compound; experimental value; theory; calculated energy gap [eV]
thiogallate-type cadmium aluminum selenide; band gap = 2.95 eV (single crystal, 295 K, transmittance and reflectance); DD-r²SCANH with spin-orbit coupling; 3.54